{"compound": "WMoN2", "space_group": "P-6m2, hexagonal", "method": "r²SCAN", "volume [Å3/atom]": 10.2}
{"compound": "Cu2MnTe2", "space_group": "C2/m, monoclinic", "method": "r²SCAN+rVV10", "volume [Å3/atom]": 23.3}
{"compound": "CsRbPb2I6", "space_group": "P4/mmm, tetragonal", "method": "GGA-PBEsol", "volume [Å3/atom]": 48.9}
{"compound": "LiPd2GaO6", "space_group": "P-31m, trigonal", "method": "r²SCAN", "volume [Å3/atom]": 12.0}
{"compound": "cubic SrF2", "space_group": "Fm-3m", "method": "GGA-PBEsol", "volume [Å3/atom]": 16.0, "observed": "volume 15.54 Å³/atom (diffraction)"}
{"compound": "PtZn2In", "space_group": "Cmcm, orthorhombic", "method": "r²SCAN", "volume [Å3/atom]": 17.7}
{"compound": "Rb4Pt3Sb2", "space_group": "P-3m1", "method": "r²SCAN+rVV10", "volume [Å3/atom]": 30.9}
{"compound": "NbWC", "space_group": "P4/nmm, tetragonal", "method": "SevenNet-0 (machine-learned potential)", "volume [Å3/atom]": 13.1}
{"compound": "HfRuRh2", "space_group": "P3121, trigonal", "method": "r²SCAN", "volume [Å3/atom]": 15.1}
{"compound": "Zr2RuB", "space_group": "P63/mmc, hexagonal", "method": "r²SCAN", "volume [Å3/atom]": 16.5}
{"compound": "Hg4Cl3", "space_group": "C2/m, monoclinic", "method": "r²SCAN+rVV10", "volume [Å3/atom]": 26.5}
{"compound": "CdZn2", "space_group": "Fd-3m, cubic", "method": "r²SCAN", "volume [Å3/atom]": 16.6}